First-principles data

HSE06 run on Li9MnF10 (space group Cmmm, #65) finished: mass density = 2.77 g/cm³, energy relative to the most stable decomposition products = 48 meV/atom
r2SCAN+U run on Y2Cu2O5 (space group Pnma, #62) finished: maximum local magnetic moment = 0.62 μB, magnetization = 0.00 T, FM stabilisation energy against the most favourable competing order = -42 meV per magnetic atom
r2SCAN run on Zr3NiGe3 (space group C2/m, #12) finished: cell volume per atom = 17 Å³/atom
r2SCAN run on La4Sn2Sb (space group I-42d, #122), 119Sn Mössbauer spectrum finished: isomer shift at Sn nuclei (CaSnO3 or SnO2 standard) = 1.91 mm/s, Sn quadrupole splitting = -0.40 mm/s, V_zz at the Sn nucleus = 4.78 ×10²¹ V/m², quadrupole asymmetry parameter for tin = 0.31
r2SCAN+rVV10 run on HgHI (space group C2, #5) finished: ΔE_hull = 41 meV/atom, cohesive energy = 1.67 eV per atom, mass density = 6.11 g/cm³, ΔE_f with SOC = -0.154 eV per atom
r2SCAN run on Sc2IrGa8 (space group P4/mmm, #123) finished: spectral reflectance R(λ) at 450 nm = 60 %, spectral reflectance R(λ) at 550 nm = 62 %, spectral reflectance R(λ) at 633 nm = 61 %, spectral reflectance R(λ) at 650 nm = 61 %
r2SCAN run on amorphous HfSiO4 covered by NbTi (remark: a learned potential made the glass) finished: metal work function after separation from the dielectric = 3.53 eV, ideal work of separation with unrelaxed surfaces = 3.17 J m⁻²
r2SCAN run on Mg3Au4Al7 (space group C2/m) finished: lightness (L*) = 86, CIELAB red-green coordinate a* = 0.00, b* (CIELAB color) = -2, metric chroma C*_ab = 2
r2SCAN+rVV10 run on 2D heterostructure antimonene/HfSe2 finished: adhesion energy = 12.9 meV/Å², interlayer distance = 3.58 Å, interfacial dipole = -0.135 eV
r2SCAN+rVV10 run on hexagonal Ti(0001)/hexagonal MgB2(10-11) junction finished: W_sep = 3.91 J m⁻², minimum distance across the interface d_min = 2.17 Å, contact potential difference Φ(Ti) − Φ(MgB2) = 1.09 eV
r2SCAN run on NiSnOS (space group P-1, #2) finished: magnitude of the S quadrupole coupling constant = 8.78 MHz, highest-frequency S NQR line = 4.59 MHz
r2SCAN run on CuCoGeS4 (space group Imma, #74) finished: frequency of the most intense IR-active phonon = 221 cm⁻¹, IR intensity of the most intense mode = 179 km/mol, total integrated IR intensity = 1033 km/mol, maximum polar-mode LO frequency ω_LO = 417 cm⁻¹
r2SCAN run on TiRh4Zn2In (space group P4/mmm, #123) finished: ρλ along the worst axis = 24.3 ×10⁻¹⁶ Ω m²
r2SCAN run on YPd2Au5 (space group Pbam, #55) finished: V_zz at the Y nucleus = -3.43 ×10²¹ V/m², quadrupole asymmetry parameter for yttrium = 0.83, V_zz at the Pd nucleus = -3.09 ×10²¹ V/m², quadrupole asymmetry parameter for palladium = 0.07, magnitude of the Pd quadrupole coupling constant = 49.3 MHz, highest-frequency Pd NQR line = 14.8 MHz
r2SCAN run on Tl5BiTe4, (110)-oriented film, roughly 9 angstroms thick, using the ordered phase's crystallographic axes, outermost thallium atoms replaced by silver finished: calculated energy gap = 1.1 eV
r2SCAN run on W3MoFe8 (space group P3m1) finished: Fermi-level density of states = 0.67 per eV per atom
r2SCAN + spin-orbit coupling run on NiPd6Zn2 (space group P42/mnm, #136) finished: m_L(Ni) with spins along the c direction = 0.074 μB, Ni orbital moment for magnetization along the a axis = 0.066 μB
r2SCAN run on Nb9Ni4Ge (space group I4/mcm, #140) finished: 4p-projected electron count per Ge site in the occupied bands = 2.9, germanium 4p band centre (filled states only, Fermi level at zero) = -3.91 eV
HSE06 run on NbCu2 (space group I4/mmm, #139) finished: ΔH_f = 0.1 eV per atom
r2SCAN run on La4CO3 (space group P2/c, #13) finished: calculated energy gap = 0.0 eV
PET-OMAD-S (machine-learned potential) run on Sr2MgAlIn2 (space group Cm, #8), under uniaxial strain of +2.25% in the [010] direction finished: lowest zone-centre optic mode frequency (negative when imaginary) = 73.16 cm⁻¹
r2SCAN run on a-As7Te20S73 (remark: a learned potential made the glass) finished: zero-frequency dielectric constant = 11.432
HSE06 run on Sr2SnO4 (space group Pbam, #55) finished: calculated lowest direct bandgap = 4.27 eV, calculated band gap in the presence of spin-orbit coupling = 4.18 eV; vs experiment: Sr2SnO4 (Cmce): optical gap 4.6 eV (roughly, at an unstated temperature, by optical absorption)
r2SCAN run on Cs2Sr2(CO3)3 (space group I213) finished: Fröhlich α (electrons) = 9.64, α_h = 18.5, effective longitudinal optical phonon frequency = 27 meV